According to linear response in r2SCAN, HfTiN in Cmmm has a dimensionless e-ph coupling constant of 0.41.
According to linear response in r2SCAN, rock-salt ScS in Fm-3m (spin-orbit: if heavy) has a dimensionless e-ph coupling constant of 0.89. When ScS (Fm-3m) is measured, the electron–phonon coupling constant is 0.61 (rocksalt, ceramic, by McMillan's formula, specific heat with McMillan formula).
According to linear response in r2SCAN, CaAgAs2 in Pnma has a dimensionless e-ph coupling constant of 0.60.